Crystal; Symmetry; Case; experiment; Theory; Remark; Result
NASICON-type SrMo2(PO4)3; -; -; -; DFT (r2SCAN); -; "hull distance 10 meV/atom; cohesive energy of the solid 5.61 eV/atom; DOS at the Fermi level 0.32 per eV per atom; bare Sommerfeld coefficient 13.5 mJ/(mol K²); calculated density 3.74 g cm⁻³"
triclinic AgVP2Se6; P1; -; -; r2SCAN+rVV10; -; "isochoric molar heat capacity at 50 K 88 J/(mol K); isochoric molar heat capacity at 100 K 155 J/(mol K); isochoric molar heat capacity at 200 K 208 J/(mol K); isochoric molar heat capacity at 298 K 228 J/(mol K); isochoric molar heat capacity at 600 K 243 J/(mol K); isochoric molar heat capacity at 1000 K 247 J/(mol K)"
trigonal CaMoAsO6; P312; on the lattice of BaMoAsO6; -; PBEsol+DMFT; -; Sommerfeld constant 20.511 mJ/(mol K²)
monoclinic Ca3NiGe3; C2/m; -; -; DFT (r2SCAN); -; "hull distance 9 meV/atom; cohesive energy of the solid 3.89 eV/atom; DOS at the Fermi level 0.35 per eV per atom; bare Sommerfeld coefficient 5.81 mJ/(mol K²); calculated density 4.33 g cm⁻³"
tetragonal Ti3WRu3Co; P4mm; -; -; PBEsol+DMFT; -; Sommerfeld constant 34.104 mJ/(mol K²)
LiEuCo4P4; P4/mmm; -; -; DFT (r2SCAN); -; "hull distance 8 meV/atom; cohesive energy of the solid 4.38 eV/atom; DOS at the Fermi level 0.59 per eV per atom; bare Sommerfeld coefficient 14.0 mJ/(mol K²); calculated density 6.21 g cm⁻³"
TaZn5; Cmmm; -; -; DFT (r2SCAN); -; "hull distance 60 meV/atom; cohesive energy of the solid 2.57 eV/atom; DOS at the Fermi level 0.30 per eV per atom; bare Sommerfeld coefficient 4.26 mJ/(mol K²); calculated density 9.65 g cm⁻³; formation energy E_f calculated with spin–orbit coupling (SOC) -0.019 eV/atom"
hexagonal FeNi6Cu; P-6m2; -; -; DFT (r2SCAN); -; "hull distance 54 meV/atom; cohesive energy of the solid 4.57 eV/atom; DOS at the Fermi level 0.63 per eV per atom; bare Sommerfeld coefficient 11.92 mJ/(mol K²); calculated density 9.06 g cm⁻³"
Ca8Pt7CF48; R-3; -; -; r2SCAN, harmonic, at constant volume; -; isochoric heat capacity at 298 K from r2SCAN harmonic lattice dynamics 1306 J/(mol K)
DyAlO3; Pnma; -; -; DFT (r2SCAN); -; "50 K vibrational entropy 4.5 J/(mol K); 100 K vibrational entropy 18.0 J/(mol K); 200 K vibrational entropy 50.5 J/(mol K); 298 K vibrational entropy 82.5 J/(mol K); 600 K vibrational entropy 155.0 J/(mol K); 1000 K vibrational entropy 215.0 J/(mol K)"
orthorhombic Ba2Ag3Te4; Cmce; -; -; r2SCAN+rVV10; -; "hull distance 25 meV/atom; cohesive energy of the solid 3.65 eV/atom; DOS at the Fermi level 0.06 per eV per atom; bare Sommerfeld coefficient 1.35 mJ/(mol K²); calculated density 7.03 g cm⁻³; formation energy E_f calculated with spin–orbit coupling (SOC) -0.977 eV/atom"
Co; Fm-3m; (111) surface, 10.0 Å film; -; PBEsol+DMFT; -; Sommerfeld constant 14.42 mJ/(mol K²)
cubic ScHfNiRh; F-43m; -; -; DFT (r2SCAN); -; "hull distance 97 meV/atom; cohesive energy of the solid 5.81 eV/atom; DOS at the Fermi level 0.75 per eV per atom; bare Sommerfeld coefficient 7.04 mJ/(mol K²); calculated density 9.75 g cm⁻³; formation energy E_f calculated with spin–orbit coupling (SOC) -0.695 eV/atom"
trigonal TlRuSbO6; P312; -; -; DFT (r2SCAN); -; "hull distance 49 meV/atom; cohesive energy of the solid 4.29 eV/atom; DOS at the Fermi level 0.17 per eV per atom; bare Sommerfeld coefficient 3.51 mJ/(mol K²); calculated density 7.65 g cm⁻³; formation energy E_f calculated with spin–orbit coupling (SOC) -1.161 eV/atom"
tetragonal SrLaMg; I4mm; -; -; DFT (r2SCAN); -; "hull distance 92 meV/atom; cohesive energy of the solid 2.47 eV/atom; DOS at the Fermi level 0.85 per eV per atom; bare Sommerfeld coefficient 6.03 mJ/(mol K²); calculated density 3.60 g cm⁻³"
orthorhombic Mg2NiRhP2; Ibam; -; -; DFT (r2SCAN); -; "hull distance 99 meV/atom; cohesive energy of the solid 4.04 eV/atom; DOS at the Fermi level 0.48 per eV per atom; bare Sommerfeld coefficient 6.78 mJ/(mol K²); calculated density 5.09 g cm⁻³"
cubic aluminum nitride (AlN); Fm-3m; -; "AlN (P63mc): heat capacity = 30 J/(mol K) (298 K), standard entropy = 20.2 J/(mol K) (298.15 K, evaluated compilation); AlN (wurtzite, P63mc): linear thermal expansion coefficient = 4.4 10⁻⁶/K (ceramic, 298 to 673 K)"; PET-OMAD-S (machine-learned potential); -; "mean coefficient of linear thermal expansion at T = 300 K 7.775 10⁻⁶/K; mean Gruneisen parameter ⟨γ⟩ (300 K) 1.837; heat capacity at 300 K under constant pressure 32.72 J/(mol K); entropy S at T = 298.15 K 20.80 J/(mol K)"
tetragonal Zr3Zn4; I4/mmm; -; -; DFT (r2SCAN); -; "hull distance 133 meV/atom; cohesive energy of the solid 3.49 eV/atom; DOS at the Fermi level 0.56 per eV per atom; bare Sommerfeld coefficient 9.31 mJ/(mol K²); calculated density 7.13 g cm⁻³"
CuAl2-type iron digermanide (FeGe2); -; +1% uniaxial strain along [100]; -; PBEsol+DMFT; -; Sommerfeld constant 33.60 mJ/(mol K²)
orthorhombic ScHfNi2Al4; Amm2; -; -; DFT (r2SCAN); -; "hull distance 1 meV/atom; cohesive energy of the solid 4.92 eV/atom; DOS at the Fermi level 0.24 per eV per atom; bare Sommerfeld coefficient 4.48 mJ/(mol K²); calculated density 6.01 g cm⁻³; formation energy E_f calculated with spin–orbit coupling (SOC) -0.666 eV/atom"
MgNiSi; P4/nmm; -; -; DFT (r2SCAN); -; "hull distance 45 meV/atom; cohesive energy of the solid 4.06 eV/atom; DOS at the Fermi level 0.49 per eV per atom; bare Sommerfeld coefficient 3.48 mJ/(mol K²); calculated density 4.13 g cm⁻³"
Ba3Au2Al3; Cmcm; -; -; DFT (r2SCAN); -; "hull distance 93 meV/atom; cohesive energy of the solid 3.47 eV/atom; DOS at the Fermi level 0.61 per eV per atom; bare Sommerfeld coefficient 11.60 mJ/(mol K²); calculated density 6.20 g cm⁻³; formation energy E_f calculated with spin–orbit coupling (SOC) -0.520 eV/atom"
rhombohedral Ca2MgN; R-3m; -; -; DFT (r2SCAN); -; "hull distance 59 meV/atom; cohesive energy of the solid 3.30 eV/atom; DOS at the Fermi level 0.31 per eV per atom; bare Sommerfeld coefficient 2.88 mJ/(mol K²); calculated density 2.05 g cm⁻³"
tetragonal CuIn5Se4S4; P-42m; -; -; r2SCAN+rVV10; -; "isochoric molar heat capacity at 50 K 127 J/(mol K); isochoric molar heat capacity at 100 K 225 J/(mol K); isochoric molar heat capacity at 200 K 304 J/(mol K); isochoric molar heat capacity at 298 K 326 J/(mol K); isochoric molar heat capacity at 600 K 343 J/(mol K); isochoric molar heat capacity at 1000 K 347 J/(mol K)"
cubic K3Mg20In14; Pm-3m; -; -; DFT (r2SCAN); -; "hull distance 0.0 meV/atom; cohesive energy of the solid 2.09 eV/atom; DOS at the Fermi level 0.21 per eV per atom; bare Sommerfeld coefficient 18.5 mJ/(mol K²); calculated density 3.98 g cm⁻³"
monoclinic K2U2TiS6; C2/m; -; -; r2SCAN+rVV10; -; "hull distance 53 meV/atom; cohesive energy of the solid 5.10 eV/atom; DOS at the Fermi level 0.31 per eV per atom; bare Sommerfeld coefficient 8.1 mJ/(mol K²); calculated density 4.54 g cm⁻³; formation energy E_f calculated with spin–orbit coupling (SOC) -1.718 eV/atom"
amorphous Zn0.49Ge0.22Hf0.17Sn0.12Ox; -; -; -; r2SCAN+rVV10; a learned potential made the glass; "S_vib(300 K) 2.54 k_B per atom; zero-point energy 66.5 meV/atom"
Fe4CoBi4; I4/m; -; -; PBEsol+DMFT; -; Sommerfeld constant 222.12 mJ/(mol K²)
orthorhombic Au3Zn4; Immm; -; -; DFT (r2SCAN); -; "hull distance 17 meV/atom; cohesive energy of the solid 2.51 eV/atom; DOS at the Fermi level 0.24 per eV per atom; bare Sommerfeld coefficient 3.99 mJ/(mol K²); calculated density 13.04 g cm⁻³; formation energy E_f calculated with spin–orbit coupling (SOC) -0.211 eV/atom"
orthorhombic Nd3NbO7; Pnma; -; -; DFT (r2SCAN); -; "50 K vibrational entropy 21 J/(mol K); 100 K vibrational entropy 69 J/(mol K); 200 K vibrational entropy 167 J/(mol K); 298 K vibrational entropy 248 J/(mol K); 600 K vibrational entropy 418 J/(mol K); 1000 K vibrational entropy 552 J/(mol K)"
hexagonal Ni3In2Bi; P6/mmm; +0.75% biaxial strain in the (0001) plane; -; PBEsol+DMFT; -; Sommerfeld constant 10.818 mJ/(mol K²)
trigonal ordered Mg0.8Cd0.2S; P3m1; -; -; r2SCAN, quasi-harmonic to first order, at constant pressure, with the electrons' part, if any; -; r2SCAN isobaric heat capacity at 300 K 44.4 J/(mol K)